DFT results

Compound; Space group; Case; experimental value; Functional; Surface IP [eV]
Mg2HgF6; P42/mnm; (110) surface; -; r2SCAN; 8.32
Cd1 Ge2 P4 Zn1(1 1 0); I4̄, #82; P termination above ZnGe, from the bulk band edges; -; HSE06; 5.76
ottemannite Sn2S3; Pnma; (101) surface, ending in Sn over half a plane of S and 2 S, from the bulk band edges; Sn2S3 (Pnma): surface ionisation energy 4.66 eV (single crystal, XPS valence band edge and secondary electron cutoff); HSE06; 5.04
Mg5CrS6; C2/m; (10-1) surface, ending in S over Mg5CrS4, from the bulk band edges; -; HSE06; 4.33
CH₃NH₃AsO₂·H₂O(0 0 1); P2₁, #4; H termination above O, from the bulk band edges; -; r2SCAN+rVV10; 5.57
Ca3MgHf3ZrO12; P41; (100) surface; -; r2SCAN; 4.74
strontianite (SrCO₃); -; (1 0 1) slab; -; r2SCAN; 5.53
zinc-blende GaN(1 1 0); -; GaN termination above GaN, from the bulk band edges; "GaN (P63mc): surface ionisation energy 7.5 eV (p-type; sum of electron affinity and band gap)"; r2SCAN; 6.08
Sr2Ag2NiO2Se2; I4/mmm; (103) surface, ending in NiO over SrAg, from the bulk band edges; -; r2SCAN; 4.47
Ag2 B2 S1 Se3(0 0 1); C2, #5; half a plane of S termination above B, from the bulk band edges; -; r2SCAN; 5.87
As1 Ca1 Fe1 O5(1 1 0); P1̄, #2; -; -; r2SCAN+U; 6.48
Bi2MgO4; C2/m; (20-1) surface, ending in Bi over O, from the bulk band edges; -; r2SCAN; 5.36
Ga1 O3 V1(101̄0); P6₃/mmc, #194; GaO₂ termination above V₂O₂, from the bulk band edges; -; HSE06; 5.64
As2 Ba3 O8(0001); R3̄m, #166; Ba termination above 3 O, from the bulk band edges; -; r2SCAN; 4.88
Hf1 S2 Se4 Sn2; C2/m, #12; two-dimensional crystal, 1 layer; -; HSE06+D3; 6.45
Ag2SiO3; P212121; (011) surface, ending in half a plane of Ag over Ag, from the bulk band edges; -; r2SCAN; 5.43
Al2 Cu2 Se3 Te1(1 1 0); C2, #5; Cu termination above Se, from the bulk band edges; -; r2SCAN; 5.14
Mg1 O4 S1(1 0 0); Pnma, #62; half a plane of Mg termination above 3 O, from the bulk band edges; -; HSE06; 8.34
Cu2 O5 Sr3(1 1 2); Immm, #71; Cu termination above O, from the bulk band edges; -; HSE06; 5.63
Ca1 Pb1 Te2(1 1 0); P4/mmm, #123; -; -; r2SCAN; 4.65
Ag1 F2 O6 S2(1 0 0); P2₁/c, #14; O termination above SOF, from the bulk band edges; -; r2SCAN; 8.54
Cu2 Ga2 S1 Te3(1 1 1̄); C2, #5; CuGaTeS termination above Cu, from the bulk band edges; -; HSE06; 5.28
Ba3 In2 O6(1 0 3); I4/mmm, #139; Ba termination above 2 O, from the bulk band edges; -; r2SCAN; 3.38
Cd5SSe4; I-4; (100) surface, 4.8 Å film; -; HSE06; 6.54
La2 N6 Sr1 Ta2(1 0 3); I4/mmm, #139; N termination above La and N, from the bulk band edges; -; r2SCAN; 3.06
Ag1 Ga1 Se4 Zn2(1 0 1); I4̄2m, #121; half a plane of Ag termination above Se, from the bulk band edges; -; r2SCAN; 5.69
Rb2WS4; Pnma; (101) surface, ending in 2 S over Rb, from the bulk band edges; -; HSE06; 5.98
LaCrOS2; Pnma; (100) surface, ending in S over Cr, from the bulk band edges; -; HSE06; 5.76
As3 Ge1 In1 Zn1(0 1 0); Cm, #8; -; -; r2SCAN; 5.10
KLaS2; R-3m; (11-20) surface, 12.7 Å film; -; PBEsol; 4.43
Ba2 Mg12 Sn7(0001); P3̄, #147; BaMg₆Sn₃ termination above Sn, from the bulk band edges; -; r2SCAN; 3.47
S2 Sn1(1 0 0); I4̄2d, #122; -; S2 Sn1 (P-3m1): surface ionisation energy 6.44 eV (single crystal, 300 K, slight surface contamination, possible band bending, XPS); r2SCAN+rVV10; 6.89